DFT results

With r²SCAN, we obtain for Ir2HfSi2 (P4/nmm, #129) a Fermi-level density of states of 0.46 per eV per atom.
Calculations on CsZn2PuBr8 (R-3) with r2SCAN+rVV10 shifted to the HSE06 gap yield a static refractive index n(0) of 1.80, an ion-clamped dielectric constant of 3.23, a refractive index at a wavelength of 589 nm of 1.83, an optical anisotropy Δn in the long-wavelength limit of 0.017, a Δn at 589 nm of 0.018 and a constringence of 37.
Calculations on K2CaGeCl6 (R3) with r2SCAN+rVV10 yield a calculated smallest direct band-gap energy E_g,dir of 4.20 eV.
In experiments on YAl3(BO3)4 (R32), the volume is 9.02 Å³/atom (diffraction). With r2SCANh, we obtain for YAB (YAB) a volume per atom of 9 A^3/atom.
In the lab, TiO2 (anatase, I41/amd) shows a refractive index of 2.55 (in air). In the lab, TiO2 (rutile, P42/mnm) shows an electronic permittivity of 7.3 (square of refractive index) and a size of the birefringence of 0.287 (visible). Calculations on baddeleyite titanium dioxide with r2SCAN shifted to the HSE06 gap yield a static refractive index n(0) of 2.46, an ion-clamped dielectric constant of 6.04, a refractive index at a wavelength of 589 nm of 2.56, an optical anisotropy Δn in the long-wavelength limit of 0.119, a Δn at 589 nm of 0.142 and a constringence of 20.
With r²SCAN, we obtain for In3Mg5Ba2 (P-4m2, #115) a volume-normalised absorption cross-section of a small spherical particle in water over 400–700 nm of 17 μm²/μm³ and a volume-normalised absorption cross-section of a small spherical particle in water over 700–1350 nm of 7.2 μm²/μm³.
With r²SCAN, we obtain for Ca2Ir2Pt (Immm) a DOS at E_F with SOC of 0.44 per eV per atom and a cohesive energy E_c including the spin-orbit interaction of 5.04 eV per atom.
With HSE06, we obtain for a cobalt dopant on a gallium site in orthorhombic lanthanum gallate (Pnma, #62) (sublattice concentration 1/8) (remark: doubtful: two programs disagree under PBEsol) a calculated highest occupied to lowest unoccupied eigenvalue gap of 2.934 eV, a total spin moment m_s of the cell of 4 Bohr magnetons and a maximum site-projected spin moment of 3.161 Bohr magnetons.
Calculations on indium(I) sulfide (Cmcm, #63) ((001)-plane biaxial strain: -1.5%) with PET-OMat-S (machine-learned potential) yield a frequency of the lowest Γ-point optical mode (negative values denote imaginary frequencies) of 10.59 cm⁻¹.
With r²SCAN, we obtain for AlFe3Hf2 (P63/mmc, #194) a shear modulus of elasticity of 90.6 GPa, an elastic modulus (E) of 225 GPa, a Poisson's ratio σ of 0.24, a mass density of 10.3 g cm⁻³, a B of 144 GPa and a universal anisotropy of 0.37.
Calculations on the (1 1 0) face of half-Heusler ZnNiSb (terminated by a half layer of ZnNiSb, with ZnNiSb beneath) with r²SCAN yield a perpendicular relaxation of the outermost nickel atoms away from the slab's central plane of -0.21 Å, a perpendicular relaxation of the outermost zinc atoms away from the slab's central plane of -0.42 Å and a perpendicular relaxation of the outermost antimony atoms away from the slab's central plane of 0.07 Å.
Calculations on Rb3ErTm2Te6 (C2/m) with r2SCAN+rVV10 yield an energy separation ΔE to the next valence band of 0.00 eV.
With r2SCAN+rVV10, we obtain for a Ti3InN (100)/KMgH3 (100) stack a minimum interfacial distance of 1.96 Å and an interfacial dipole of 2.04 eV.
With r²SCAN, we obtain for NiCuIn3 (Imma) a Fermi-level density of states of 0.30 per eV per atom.
Calculations on a copper dopant on a silicon site in amorphous Si40N40O20 with HSE06 (remark: this method missed its lab check in oxides; a learned potential made the glass; only 3 of 6 sites gave a value) yield a spread (1σ) across sites of the vertical defect level above E_v for charge -1 to 0 of 0.06 eV.
With AMSET (on HSE06's bands), we obtain for Lu4Ba3O9 (R3, #146) (wavelength: 355, thickness: 2000, diameter: 50, bias: 3, gap: HSE06, bands: hse06) an electron drift mobility in the photodiode of 24.2 cm²/Vs and a μ_p in the photodiode of 2.5 cm²/Vs.